rhombohedral Sb, -3% biaxial strain in the (10-10) plane; PET-OMAD-S (machine-learned potential); volume 28.6 Å³/atom [observed: unstrained Sb (R-3m): volume = 30.20 Å³/atom (diffraction)]
α-AgS<sub>2</sub>Sb [#15], +2.4% biaxial strain in the (100) plane; PET-OMat-S (machine-learned potential); volume 25.2 Å³/atom [observed: unstrained AgS2Sb (C2/c): volume = 23.17 Å³/atom (diffraction)]
Se<sub>4</sub>Sn<sub>3</sub>Sr [#221]; r2SCAN+rVV10; volume 27.8 Å³/atom
AgLa<sub>2</sub>Ru [#10]; DFT (r2SCAN); volume 25.4 Å³/atom
Ba<sub>1.5</sub>Ca<sub>0.5</sub>CuO<sub>3</sub> [#71], random solid solution; DFT (r2SCAN); volume 15.9 Å³/atom
C<sub>3</sub>Sc<sub>2</sub>W<sub>2</sub> [#12]; DFT (r2SCAN); volume 12.9 Å³/atom
BBr<sub>5</sub>Pr<sub>2</sub>Y<sub>2</sub> [#12]; r2SCAN+rVV10; volume 29.2 Å³/atom
Ga<sub>6</sub>La<sub>2</sub>Ni<sub>3</sub> [#189]; DFT (r2SCAN); volume 18.3 Å³/atom
I<sub>2</sub>OPb<sub>2</sub> [#12]; r2SCAN+rVV10; volume 33.7 Å³/atom
B11 AuTi; DFT-PBEsol; volume 16.4 Å³/atom [observed: AuTi (Pm-3m): volume = 17.23 Å³/atom (diffraction)]
AuCo<sub>2</sub>Y<sub>5</sub> [#140]; DFT (r2SCAN); volume 23.9 Å³/atom
KNaNi2Rh2AlSi3 [P4mm]; r2SCAN+rVV10; volume 17.3 Å³/atom
Cd<sub>3</sub>Cl<sub>8</sub>Ge [#166]; r2SCAN+rVV10; volume 24.9 Å³/atom
Ca<sub>2</sub>Cl<sub>6</sub>Hg [#12]; r2SCAN+rVV10; volume 26.8 Å³/atom
O<sub>3</sub>SiV [#15]; DFT (r2SCAN); volume 10.4 Å³/atom
GaHf<sub>4</sub>InO<sub>2</sub> [#187]; hybrid DFT (HSE06); volume 16.0 Å³/atom
TiMn [Pm-3m]; DFT (r2SCAN); volume 13.9 Å³/atom
Cl<sub>4</sub>I<sub>2</sub>Rb<sub>2</sub>V [#139]; r2SCAN+U+rVV10; volume 31.1 Å³/atom
PtCuIn4 [I422]; DFT (r2SCAN); volume 19.9 Å³/atom
BaMgO<sub>6</sub>SrW [#216]; DFT (r2SCAN); volume 12.9 Å³/atom
CoFe<sub>3</sub>Ni<sub>6</sub>Pt<sub>2</sub>V<sub>4</sub> [#5]; DFT-PBEsol; volume 11.7 Å³/atom
CHf<sub>6</sub>N<sub>2</sub> [#136]; DFT (r2SCAN); volume 15.7 Å³/atom
ordered Ba<sub>0.8</sub>Sr<sub>0.2</sub>O [#87]; DFT (r2SCAN); volume 20.5 Å³/atom
InNaP<sub>2</sub>Sn [#160]; r2SCAN+rVV10; volume 25.0 Å³/atom